formula  symmetry  case  method  remark  top optical phonon [cm-1]  measured
half-Heusler LiZnP  -  -  AM05  without LO-TO splitting  389  highest zone-centre phonon = 363 cm⁻¹ (Raman scattering)
Cd3Se2Te  C2  -  GGA-PBEsol  without LO-TO splitting  194  -
Si  C2/m, #12  +1.2% biaxial strain in the (010) plane  Stillinger-Weber (force field)  without LO-TO splitting  587  unstrained Si (Fd-3m): highest zone-centre phonon = 520.9 cm⁻¹ (Raman)
YCu<sub>3</sub>As<sub>2</sub>  P-3m1, #164  on the lattice of YCu3P2  GGA-PBEsol  without LO-TO splitting  267  -
BaYAgTe2S  Cmcm  -  r²SCAN+rVV10  without LO-TO splitting  239  -
Zr5CuSb3  P63/mcm  -  r²SCAN  without LO-TO splitting  265  -
WCu<sub>2</sub>Al  P4mm, #99  -  EAM (force field)  without LO-TO splitting  264  -
ZnIn2SnN4  I-4  +2.25% shear strain between [100] and [001]  GGA-PBEsol  without LO-TO splitting  606  -
LaNiAs  I41md  on the lattice of LaPtAs  r²SCAN  without LO-TO splitting  186  -
Pb<sub>2</sub>GeHgTe<sub>4</sub>  Cmmm, #65  -  PET-MAD-S 1.6 (machine-learned potential)  without LO-TO splitting  121  -
Si2CSn  Fmm2  -  GGA-PBEsol  without LO-TO splitting  688  -
MgInGaTe<sub>4</sub>  I-4, #82  -  r²SCAN+rVV10  without LO-TO splitting  254  -
BeAg2PbS4  I-42m  -  PET-MAD-S 1.6 (machine-learned potential)  without LO-TO splitting  569  -
LaLuNb<sub>2</sub>O<sub>8</sub>  Cm, #8  +1% biaxial strain in the (001) plane  GGA-PBEsol  without LO-TO splitting  849  -
B11 TiCu  -  -1.2% biaxial strain in the (100) plane  GAM  without LO-TO splitting  314  -
ordered In<sub>0.75</sub>Ga<sub>0.25</sub>Sb<sub>0.25</sub>As<sub>0.75</sub>  Amm2, #38  +3.6% biaxial strain in the (100) plane  GGA-PBEsol  without LO-TO splitting  206  -
YCrF<sub>6</sub>  R-3, #148  -4.5% biaxial strain in the (0001) plane, other dimensions held  PBE0  without LO-TO splitting  637  -
ordered LaNiSn<sub>0.5</sub>Si<sub>0.5</sub>P  P4mm, #99  -  GGA-PBEsol  without LO-TO splitting  446  -
Sr<sub>3</sub>Ga<sub>2</sub>N<sub>4</sub>  C2/c, #15  -  r²SCAN  without LO-TO splitting  631  -
MgNi2O3  Cmmm  -  PET-OMat-S (machine-learned potential)  without LO-TO splitting  709  -
Au4Ag3  I4/mmm  -  EAM (force field)  without LO-TO splitting  152  -
ordered MgS<sub>0.25</sub>Se<sub>0.25</sub>Te<sub>0.5</sub>  P3m1, #156  -  r²SCAN  without LO-TO splitting  366  -
CuInZrSe3  P21/m  -  r²SCAN  without LO-TO splitting  238  -
ScInS<sub>2</sub>  P6<sub>3</sub>/mmc, #194  -4.5% biaxial strain in the (0001) plane  GGA-PBEsol  without LO-TO splitting  397  -
LiRhCo<sub>2</sub>C  P4/mmm, #123  -  SevenNet-0 (machine-learned potential)  without LO-TO splitting  641  -
ordered W<sub>0.875</sub>Mo<sub>0.125</sub>  R-3m, #166  -  r²SCAN  without LO-TO splitting  254  -
ZrTe  P4/nmm  +1.2% biaxial strain in the (001) plane  vdW-DF3-opt1  without LO-TO splitting  187  -
SrMg<sub>2</sub>P<sub>2</sub>O<sub>8</sub>  R-3, #148  -  r²SCAN  without LO-TO splitting  1189  -
Zr<sub>5</sub>CuBi<sub>3</sub>  P6<sub>3</sub>/mcm, #193  -  r²SCAN  without LO-TO splitting  245  -
Rb<sub>2</sub>AgInBr<sub>4</sub>  P2/m, #10  -  MACE-MPA-0 (machine-learned potential)  without LO-TO splitting  159  -
La2P4O13  C2/c  -  r²SCAN  without LO-TO splitting  1281  -
In<sub>5</sub>Sb<sub>3</sub>Te<sub>3</sub>  Pmm2, #25  -  GAM  without LO-TO splitting  164  -